Simulation summary

Crystal & Symmetry & Case & Functional & Result & observed \\
\hline
Cu2 Na2 S4 Zr1 & No. 12 & - & HSE06 hybrid DFT & calculated band-gap energy 0.73 eV & - \\
Hf1 S2 Se2 Zr1 & No. 156 & (1+1) SL & rev-vdW-DF2 & atomic volume 23.5 Å3/atom & - \\
KNa2BN2 & I4/mmm & - & r2SCAN meta-GGA & atomic volume 15.2 Å3/atom & - \\
Cs5 In1 Sn3 & No. 11 & - & r2SCAN meta-GGA & atomic volume 51.3 Å3/atom & - \\
2H-tungsten sulfide selenide & - & - & r2SCAN meta-GGA & crystallographic density D$_x$ 8.05 g cm⁻³; energy relative to competing phases 8 meV/atom & - \\
B2 ruthenium monosilicide & - & ε_[110] = -0.75%, uniaxial & DFT (PBEsol) & unscreened plasma energy averaged over polarisation directions 5.601 eV; ρ × λ (directional average) 17.60 10⁻¹⁶ Ω m²; E$_{strain}$ 0.423 meV/atom; axial stress under uniaxial loading (tensile positive) -1.585 GPa & - \\
N2 Na2 Ti1 & No. 129 & - & r2SCAN meta-GGA & atomic volume 12.2 Å3/atom & - \\
S6 Sn2 Ti1 & No. 12 & nanosheet, 2L & r²SCAN+D3(BJ) & cleavage energy 0.32 J/m² & - \\
Au1 Cr2 Cu1 & No. 123 & - & DFT (PBE) & max. atomic moment 2.97 μ_B; saturation magnetic polarisation J$_s$ 0.00 T; absolute spin polarisation at the Fermi level 0.0 %; energetic preference for ferromagnetism over the lowest-lying alternative ordering -530.5 meV per magnetic atom & - \\
(10$\bar{1}$4) Hf1 Mg1 N2 surface & No. 166 & - & r2SCAN meta-GGA & E$_{vac}$ − E$_{VBM}$ 4.21 eV & - \\
LiLa & P-6m2 & - & DFT (PBE) & crystallographic density D$_x$ 3.99 g cm⁻³; energy relative to competing phases 147 meV/atom; cohesive energy (E$_{coh}$) 2.77 eV per atom; N(E$_F$) 0.97 per eV per atom & - \\
diarsenic trioxide & No. 7 & - & r²SCAN+rVV10 & atomic volume 16.1 Å3/atom & As2O3 (P21/c): volume 16.34 Å³/atom (298 K, diffraction) \\